Experimental results

| compound | conventional cell volume, measured |
|---|---|
| CuClLaNb2O7 (tetragonal, P4/mmm, Z = 1, neutron powder diffraction) | 176.6 Å³, or 14.72 Å³ per atom |
| LaTlGeSe4 (Pbca, 56 atoms per cell, 175 K, diffraction) | 1572 Å³, or 28.07 Å³ per atom |
| TiTe2 (octahedral coordination, P-3m1, 3 atoms per cell) | 79.73 Å³, or 26.58 Å³ per atom |
| NbRhSi (Pnma, Z = 4) | 173.8 Å³, or 14.48 Å³ per atom |
| Ba5Er2ZrAl2O13 (P63/mmc, Z = 2, diffraction) | 755.5 Å³, or 16.42 Å³ per atom |
| C4H5AgN4S2 (P-1, Z = 2, 293 K, diffraction) | 422.6 Å³, or 13.21 Å³ per atom |
| Fe2O3 (corundum-type alpha, R-3c, hexagonal axes, Z = 6, hexagonal setting, powder XRD) | 302 Å³, or 10.07 Å³ per atom |
| K3BS3 (P21/c, 28 atoms per cell, diffraction) | 721.2 Å³, or 25.76 Å³ per atom |